With DFT (r2SCAN), we obtain for Y2RhIrGa4 [Amm2, no. 38] an interband ε2 (3 eV) of 12 and an interband ε2 (5 eV) of 9.8.

With DFT-PBEsol, we obtain for Pb4V2O4(Se2O5)(SeO3)4 [Fdd2, no. 43] a calculated least direct gap of 2.32 eV.

Calculations on Ba2PtF6 [Cmce] with DFT (r2SCAN) yield a nearest neighbours (Pt–F) of 1.98 Å and a nearest neighbours (Ba–F) of 2.65 Å.

Calculations on K3CeAc3O8 [R-3m, no. 166] with hybrid DFT (HSE06) yield a calculated band gap of 4.29 eV.

Calculations on hole transport in Mg2CdZnS4 [I-42m, no. 121] with HSE06 with spin–orbit coupling yield a Seebeck coefficient at 900 K (doping 1e+18 per cm³) of 783 μV/K, a Seebeck coefficient at 900 K (doping 1e+19 per cm³) of 585 μV/K, a Seebeck coefficient at 900 K (doping 1e+20 per cm³) of 388 μV/K and a Seebeck coefficient at 900 K (doping 1e+21 per cm³) of 197 μV/K.

Calculations on RbIn2TiCl6 [R3] with BLYP yield a density of states within about 0.2 eV of the Fermi level of 0.548 states/eV per atom, a spin polarisation near the Fermi level of 100 % and a largest spin moment on one atom of 0.949 μB.

With DFT-PBEsol, we obtain for Ti2IrCu5 [C222, no. 21] a phonon-limited resistivity at 300 K of 39.5 μΩ cm.

With hybrid DFT (HSE06), we obtain for the C-C pair (C_Si–C_Si) in alpha-quartz silica (remark: the host may rearrange around C_Si–C_Si(-2); some electrons of C_Si–C_Si(-2) may be the host's own; some electrons of C_Si(-2) may be the host's own; the host may rearrange around C_Si(-2)) a binding energy (positive if they attract) (C_Si(-2) + C_Si(0) → C_Si–C_Si(-2)) of 1.62 eV.

Calculations on KTlMnBr4 [P21/m, no. 11] with r2SCAN+U+rVV10 yield an electrons per atom (filled shells, K 3p) of 6.0, a band centre from the valence band top (filled shells, K 3p) of -12.23 eV, an electrons per atom (filled shells, Tl 6s) of 2.0, a band centre from the valence band top (filled shells, Tl 6s) of -3.34 eV, an electrons per atom (filled shells, Tl 6p) of 0.8 and an electrons per atom (filled shells, Mn 3d) of 5.2.

Calculations on MoRuCoSi3 [Pmm2, no. 25] with WC yield a density of states within about 0.2 eV of the Fermi level of 0.475 states/eV per atom.

Calculations on Nd3Si2S8I [C2/c] (at 300 K) with DFT (r2SCAN) yield a cubic forces at classical thermal displacements percent of harmonic of 16, a four phonon percent of heat carrying phonons scattering of 10 and a tunnelling percent of conductivity of 20.

With HSE12, we obtain for Y2ZnIn [Fm-3m, no. 225] (remark: doubtful: it includes the strain energy of another functional's geometry) an energy relative to the P4/mmm structure of 9.67 meV/atom.

Calculations on O on F's site in Sc2CF2 [P-3m1] (in the growth that favours it most) with r2SCAN+rVV10 with HSE06 band edges (remark: further charges may be stable) yield a formation energy with Fermi level in mid gap of 1.23 eV.

With DFT (r2SCAN), we obtain for the (100) surface of Ho2InGe2 [P4/mbm] (another cut) a surface energy of 0.85 J/m².

With r2SCAN+rVV10 with HSE06 band edges, we obtain for Na2S5(110) (Pnma) on a CuInS2(110) (I-42d) substrate a valence offset (film less substrate) of -0.509 eV and a conduction offset (film less substrate) of 1.08 eV.

With DFT (r2SCAN), we obtain for the (001) surface of SrMg2PtAu [I4mm] (ending in half a plane of Au over Sr) a work function of 3.44 eV.

Calculations on a CuAlTe2(001) (I-42d)/BaMg2P2(10-11) (P-3m1) junction with r2SCAN+rVV10 yield a shortest distance across of 2.99 Å.

With hybrid DFT (HSE06), we obtain for PtAu2AgIn2 [R3m] (at 1.5 GPa) a density of states within about 0.2 eV of the Fermi level of 0.313 states/eV per atom.

Calculations on La2Rh3IrGa4 [P-4m2] with DFT (r2SCAN) yield a bulk modulus of 114 GPa.

With r2SCAN+rVV10, we obtain for BeSiSb2 [I-42d, no. 122] (for T = 300 K) a lattice thermal conductivity within one 100 nm grain (a) of 20 W/(m K), a lattice thermal conductivity within one 100 nm grain (b) of 20 W/(m K) and a lattice thermal conductivity within one 100 nm grain (c) of 18 W/(m K).

Calculations on pyrite-type ruthenium disulfide [Pa-3, no. 205] with DFT (r2SCAN) yield a mean longitudinal polar phonon of 49 meV.

Calculations on ZnTe [F-43m] with hybrid DFT (HSE06) yield a calculated least direct gap of 2.24 eV and a calculated band gap with spin-orbit coupling of 1.93 eV. Experimentally, it has a band gap of 2.26 eV and a band gap of 2.25 eV (cubic, 300 K).

With DFT-PBEsol, we obtain for LuAg2O4 [I41/a] (on the lattice of LuCu2O4) (remark: doubtful: the cells may be in different spin or electronic states, so their differences needn't come from the stated change) a density of states within about 0.4 eV of the Fermi level of 0.486 states/eV per atom.

With r2SCAN+U shifted to the HSE06 gap, we obtain for MgZnMnF6 [P-31c, no. 163] an onset of direct absorption at 1 per μm of 6.44 eV, a calculated onset above band gap of 1.16 eV, an onset of direct absorption at 10 per μm of 8.39 eV, a direct absorption at 589 nm of 0.00 per μm and an efficiency of an ideal solar cell 0.5 μm thick by direct absorption of 0.0 %.

With DFT (r2SCAN), we obtain for Y3Mg3PdPtCu [P-6, no. 174] a states at the Fermi level per eV per atom of its element (Y 4d) of 1.25, a states at the Fermi level per eV per atom of its element (Pd 4d) of 0.14, a states at the Fermi level per eV per atom of its element (Pt 5d) of 0.15 and a states at the Fermi level per eV per atom of its element (Cu 3d) of 0.088.

Calculations on HfW2(110) (Fd-3m)/CuInS2(110) (I-42d) with r2SCAN+rVV10 with HSE06 band edges (remark: this method failed a lab check: a barrier's change between two metals on one substrate) yield an electron barrier of 0.14 eV and a hole barrier of 1.05 eV.

With hybrid DFT (HSE06), we obtain for migration of the N interstitial in ordered crystalline IGZO (charge state +3) (remark: this method missed its lab check) a migration barrier (along [0 1 0]) of 1.07 eV.

With r2SCAN+rVV10, we obtain for Cs2HgSb4S8 [P-1, no. 2] a mean Bader charge (Cs) of 0.84 e, a mean Bader charge (Hg) of 0.53 e, a mean Bader charge (Sb) of 1.19 e and a mean Bader charge (S) of -0.87 e.

With DFT (r2SCAN), we obtain for Y12Ni6In [Im-3, no. 204] a site moments (Y) of 0.03 μB and a site moments (Ni) of 0.09 μB.

With DFT (r2SCAN), we obtain for Hf2Nb4C3P3 [C2/c, no. 15] a plasma frequency of 3.38 eV, a rms Fermi velocity of 4.96 ×10⁵ m/s, a resistivity times mean free path of 22.2 ×10⁻¹⁶ Ω m², a lowest plasma frequency of 3.08 eV, a highest plasma frequency of 3.53 eV and a resistivity times mean free path along best axis of 20.1 ×10⁻¹⁶ Ω m².

With HSE12, we obtain for 2H-silicon (-1% [0001] uniaxial strain) a volume of 19.8 Å³ per atom. In the lab, unstrained Si (Fd-3m) shows a volume of 20.02 Å³/atom (298 K, diffraction).

Calculations on Sc2BiTe [Pbcm, no. 57] with DFT-PBEsol yield a bulk modulus of 66 GPa.